SnB2O3F2 (P31m)
functional: HSE06
ρ: 4.361 g/cc
mean nearest-neighbour distance: 1.543 angstrom
a-axis length: 4.510 angstrom
cell length c: 4.892 angstrom
average of the 9 shortest interatomic distances from the Sn site: 2.786 angstrom
expt.: a = 4.507 Å (single crystal, single-crystal X-ray diffraction)